Calculated properties

monoclinic Sr₂SiO₄ by r2SCAN => C_v(50 K) 27.3 J/(mol K), C_v(100 K) 67.2 J/(mol K), C_v(200 K) 108.5 J/(mol K), C_v(298 K) 130.9 J/(mol K), C_v(600 K) 158.9 J/(mol K), C_v(1000 K) 168.0 J/(mol K); vs experimental value: heat capacity = 134.3 J/(mol K) (298.15 K, evaluated compilation)
L12 TaCo3 (space group Pm-3m), (311) surface, 4.3 Å film by PBEsol+DMFT => coefficient of the T-linear term in the electronic heat capacity 26.472 mJ/(mol K²)
CdI2-type RhTe₂ by r²SCAN+rVV10 => specific heat c at room temperature 0.208 J/g·K, electronic part of the specific heat 1.2 J/(mol K)
Mg₄₁Ce₅ (space group #87) by r2SCAN => energy above the hull (EAH) 0.0 meV per atom, atomization energy per atom 2.01 eV per atom, electronic DOS g(E_F) 0.39 per eV per atom, Sommerfeld constant without mass enhancement 42.3 mJ/(mol K²), mass density 2.50 g cm⁻³
corundum-type V₂O₃ (space group #167), +1% axial strain in the [112̄0] direction by PBEsol+DMFT => coefficient of the T-linear term in the electronic heat capacity 76.35 mJ/(mol K²)
Bi₈AgBa₄ (space group #25) by r²SCAN+rVV10 => energy above the hull (EAH) 44 meV per atom, atomization energy per atom 3.21 eV per atom, electronic DOS g(E_F) 0.30 per eV per atom, Sommerfeld constant without mass enhancement 9.2 mJ/(mol K²), mass density 8.44 g cm⁻³, E_form (SOC) -0.723 eV per atom
In₄Ag₂Y₅ (space group #55) by r2SCAN => energy above the hull (EAH) 6 meV per atom, atomization energy per atom 3.81 eV per atom, electronic DOS g(E_F) 0.62 per eV per atom, Sommerfeld constant without mass enhancement 15.9 mJ/(mol K²), mass density 6.71 g cm⁻³
RuAu3P3 (space group P-1) by PET-MAD, harmonic, on a structure that the potential relaxed and DFT didn't => MLIP ratio of the top to the bottom of the first phonon gap (1 if gapless) 1, vibrational zero-point energy calculated with a machine learning force field 35.9 meV per atom, MLIP vibrational entropy S_vib at 298 K 240.1 J/(mol K)
Ga₂Zn₂Rh₂Mg (space group #166) by r2SCAN => energy above the hull (EAH) 63 meV per atom, atomization energy per atom 3.50 eV per atom, electronic DOS g(E_F) 0.43 per eV per atom, Sommerfeld constant without mass enhancement 7.07 mJ/(mol K²), mass density 7.95 g cm⁻³
KLi2BO3 (space group Pnma) by r²SCAN+rVV10, harmonic, at constant volume => lattice specific heat at 298 K in the harmonic approximation (r2SCAN) 116.9 J/(mol K)
Zn₈Fe (space group #139) by r2SCAN => energy above the hull (EAH) 39 meV per atom, atomization energy per atom 1.80 eV per atom, electronic DOS g(E_F) 0.25 per eV per atom, Sommerfeld constant without mass enhancement 5.22 mJ/(mol K²), mass density 7.83 g cm⁻³
NbTaSnTe₆ (space group #8) by PBEsol+DMFT => coefficient of the T-linear term in the electronic heat capacity 11.547 mJ/(mol K²)
MnN (space group I4/m), (110) surface, 5.3 Å film by PBEsol+DMFT => coefficient of the T-linear term in the electronic heat capacity 9.024 mJ/(mol K²)
AlCo₂Si, (110)-oriented film, film thickness ~8 Å, plane indexed on the ordered lattice, Ga replacing the outermost Al atoms by PBEsol+DMFT => coefficient of the T-linear term in the electronic heat capacity 17.200 mJ/(mol K²)
AlIrCoTa (space group #47), cell parameters taken from TaRuIrAl by PBEsol+DMFT => coefficient of the T-linear term in the electronic heat capacity 20.216 mJ/(mol K²)
SnIn₃Au₁₂ (space group #25) by r2SCAN => energy above the hull (EAH) 17 meV per atom, atomization energy per atom 3.33 eV per atom, electronic DOS g(E_F) 0.29 per eV per atom, Sommerfeld constant without mass enhancement 10.9 mJ/(mol K²), mass density 15.81 g cm⁻³, E_form (SOC) -0.104 eV per atom
CaEu2Cu2O6 (space group C2/c) by r2SCAN => energy above the hull (EAH) 42 meV per atom, atomization energy per atom 5.11 eV per atom, electronic DOS g(E_F) 0.37 per eV per atom, Sommerfeld constant without mass enhancement 9.7 mJ/(mol K²), mass density 6.81 g cm⁻³
K2Al(SO4)F3 (space group Pbcn) by r2SCAN => vibrational entropy S_vib at T = 50 K 23 J/(mol K), vibrational entropy S_vib at T = 100 K 73 J/(mol K), vibrational entropy S_vib at T = 200 K 164 J/(mol K), vibrational entropy S_vib at T = 298 K 236 J/(mol K), vibrational entropy S_vib at T = 600 K 394 J/(mol K), vibrational entropy S_vib at T = 1000 K 525 J/(mol K)
MgCoAs (space group Pnma), (010) surface, 5.9 Å film by PBEsol+DMFT => coefficient of the T-linear term in the electronic heat capacity 10.641 mJ/(mol K²)
AuSn with silver occupying 2 out of 10 gold sites and indium occupying 5 out of 10 tin sites by r2SCAN => reaction volume change ΔV/V_0 (elements → compound) 1.62 %, formation energy relative to the pure elements -0.207 eV/atom, energy with respect to the most stable combination of other phases 0.0078 eV/atom
cubic GaSb, at 4 GPa by PBEsol => α_V/3 (300 K) 3.314 10⁻⁶/K, average Grüneisen parameter at room temperature 0.479, heat capacity C_p at room temperature 47.24 J/(mol K), entropy at 298.15 K 75.56 J/(mol K); vs experimental value: GaSb (F-43m) at ambient pressure: Grüneisen parameter = 0.75 (high-temperature value, thermal expansion), heat capacity = 48.5 J/(mol K) (298.15 K), standard entropy = 18.18 cal/(mol K) (298.15 K); GaSb (zincblende, F-43m) at ambient pressure: linear thermal expansion coefficient = 6.9 10⁻⁶/K (300 K)
C15 Co₂Nb by PBEsol+DMFT => coefficient of the T-linear term in the electronic heat capacity 14.646 mJ/(mol K²); vs experimental value: Sommerfeld coefficient = 18.9 mJ/(mol K²) (MgCu2 type)
SnPtLa₂ (space group #38) by r2SCAN => energy above the hull (EAH) 67 meV per atom, atomization energy per atom 5.24 eV per atom, electronic DOS g(E_F) 0.39 per eV per atom, Sommerfeld constant without mass enhancement 3.72 mJ/(mol K²), mass density 8.49 g cm⁻³, E_form (SOC) -1.020 eV per atom
SnCuDy₃Se₇ (space group #173) by r2SCAN => vibrational entropy S_vib at T = 50 K 79 J/(mol K), vibrational entropy S_vib at T = 100 K 202 J/(mol K), vibrational entropy S_vib at T = 200 K 376 J/(mol K), vibrational entropy S_vib at T = 298 K 488 J/(mol K), vibrational entropy S_vib at T = 600 K 694 J/(mol K), vibrational entropy S_vib at T = 1000 K 845 J/(mol K)